Computed values

Within r2SCAN+rVV10, Cs2Cd2Se2S (C2/m) is found to have a field gradient Vzz (Se) of -9.43 ×10²¹ V/m², a field gradient's asymmetry (Se) of 0.81, a field gradient Vzz (S) of 13.8 ×10²¹ V/m², a field gradient's asymmetry (S) of 0.14, a quadrupole coupling size (S) of 23.1 MHz and a highest NQR line (S) of 11.6 MHz.
Within DFT-HSE06, tetragonal thallium monoselenide is found to have a calculated least direct gap of 1.08 eV and a calculated band gap with spin-orbit coupling of 0.44 eV. Experimentally, it has a smallest direct gap of 0.99 eV (in the basal plane, polarised optical measurement) and a band gap of 0.73 eV (tetragonal, single crystal, indirect, optical absorption).